cubic AuInGa (F-43m) was studied in r2SCAN, where its wavelength (dip in reflectance) equals 670 nm and its reflectance (dip in reflectance) equals 57 %.
tetragonal Ti2CrIr2CuAl2 (P-4m2) was studied in r2SCAN, where its field gradient Vzz (Ti) equals 0.30 ×10²¹ V/m², its field gradient's asymmetry (Ti) equals 0.20, its quadrupole coupling size (Ti) equals 1.77 MHz, its highest NQR line (Ti) equals 0.379 MHz, its field gradient Vzz (Cr) equals 0.54 ×10²¹ V/m² and its field gradient's asymmetry (Cr) equals 0.61.
rhombohedral strontium titanium oxide (R-3) was studied in HSE06, where its calculated band gap equals 5.41 eV. When SrTiO3 (Pm-3m) is measured, the band gap is 3.2 eV (powder, photoelectrochemical photocurrent spectrum).
hexagonal Sc2Ni3Ga (P63/mmc) was studied in r2SCAN, where its unscreened plasma energy of free electrons equals 3.45 eV, its least unscreened plasma energy over polarisations equals 2.81 eV, its lowest plasmon equals 14.45 eV, its plasmonic quality −ε1/ε2 at 633 nm equals 0.34, its sunlight absorbed by an opaque piece equals 38 % and its daylight through a 10 nm film equals 23 %.
Antisite Rh on the Hg sublattice in cubic HgRh2Se4 (Fd-3m) (at the allowed chemical potentials that minimize its formation energy) was studied in r2SCAN with HSE06 band edges, where its formation energy with Fermi level in mid gap equals 0.96 eV.
Within PBEsol, tetragonal Hf3TiMo4N4 (I4mm) is found to have a formation energy of -1.22 eV/atom.
hexagonal BaCu(CO3)F2 (P63/m) was studied in r2SCAN, where its bulk over shear modulus equals 2.03, its longitudinal sound speed equals 4.91 km/s, its transverse sound speed equals 2.67 km/s, its mean sound speed equals 2.98 km/s, its Debye temperature equals 384 K and its minimum lattice thermal conductivity equals 1.1 W/(m K).
Within r2SCAN+rVV10, monoclinic Na2SmBiSe4 (P2/m) is found to have a formation energy of -1.42 eV/atom.
Within r2SCAN+rVV10, amorphous GaAsSe (atomic ratio Ga:As:Se = 17:48:35) (remark: a learned potential made the glass; the alloy has partly unmixed; this method failed its lab check; its conductivities tend to be low) is found to have a Allen-Feldman thermal conductivity at 300 K of 0.177 W/(m K) and a thermal diffusivity at 300 K of 0.120 mm²/s.
Within r2SCAN+rVV10, TiN(001) on KBr(001) (rock salt structure) (remark: this method failed a lab check: a work of adhesion's change between two substrates) is found to have a work of separation of 0.35 J/m², a work of adhesion (at most twice the metal's surface energy) of 0.35 J/m² and a contact angle of 144 degrees.
β-InSe (P63/mmc) (+0.5% uniaxial strain along [11-20]) was studied in LDA, where its lowest optical phonon at the zone centre (negative if imaginary) equals 15.53 cm⁻¹.
FeNi3Rh2 (C2/m) was studied in r2SCAN, where its magnetisation equals 1.12 T and its spin polarisation at Fermi level equals -53 %.
monoclinic C13H17BrO3 (P21) was studied in r2SCAN+rVV10, where its calculated least direct gap equals 3.36 eV.
Within r2SCAN, cubic La2Pt2O7 (Fd-3m) is found to have an energy above hull of 1 meV/atom, a cohesive energy of 5.68 eV/atom, a density of 8.85 g/cm³ and a formation energy with spin-orbit coupling of -2.141 eV/atom.
Within r2SCAN, hexagonal LaPtGa (P63/mmc) is found to have a quadrupole coupling size (Ga) of 64.9 MHz and a highest NQR line (Ga) of 32.5 MHz.
Antisite N on the O sublattice in beta-tantalum oxide nitride (P21/c) (at the allowed chemical potentials that minimize its formation energy) was studied in r2SCAN with HSE06 band edges (remark: further charges may be stable), where its formation energy with Fermi level at valence band top (charge +3) equals -1.04 eV, its formation energy with Fermi level at valence band top (charge +2) equals 0.17 eV, its formation energy with Fermi level at valence band top (charge +1) equals 1.18 eV, its formation energy with Fermi level at valence band top (charge 0) equals 2.04 eV and its formation energy with Fermi level at valence band top (charge -1) equals 2.98 eV.
Within r2SCAN, tetragonal Y2Pd2O5 (P42/m) is found to have a rms displacement along one axis at 298 K (Y) of 0.074 Å, a rms displacement along one axis at 298 K (Pd) of 0.063 Å and a rms displacement along one axis at 298 K (O) of 0.080 Å.
Within r2SCAN, cubic Cs2TlAlF6 (Fm-3m) is found to have a formation energy of -3.21 eV/atom.
Within r2SCAN, monoclinic Mg2Ag2Au3 (C2/m) is found to have a volume of 17.5 Å³/atom.
tetragonal NiPd3Au4 (I4/mmm) was studied in r2SCAN, where its electrons per atom (filled shells, Ni 3d) equals 8.7, its band centre from the Fermi level (filled shells, Ni 3d) equals -1.87 eV, its electrons per atom (filled shells, Pd 4d) equals 9.4, its band centre from the Fermi level (filled shells, Pd 4d) equals -2.23 eV, its electrons per atom (filled shells, Au 5d) equals 9.7 and its band centre from the Fermi level (filled shells, Au 5d) equals -4.27 eV.
Within HSEsol+SOC, Sn4S3SeTe4 (P3m1) is found to have a calculated band gap of 0.00 eV.
tetragonal Mg5Ag4Ga (P4/mmm) was studied in r2SCAN, where its nearest neighbours (Mg–Ag) equals 2.86 Å and its nearest neighbours (Mg–Ga) equals 2.88 Å.
The (101) surface of Th2AlH4 (I4/mcm) (ending in H over H) was studied in r2SCAN, where its work function equals 3.29 eV.
KNaYCl5 (C2/c) was studied in r2SCAN+rVV10, where its mean Bader basin volume (K) equals 23.2 Å³, its mean Bader basin volume (Na) equals 10.1 Å³, its mean Bader basin volume (Y) equals 13.9 Å³ and its mean Bader basin volume (Cl) equals 36.8 Å³.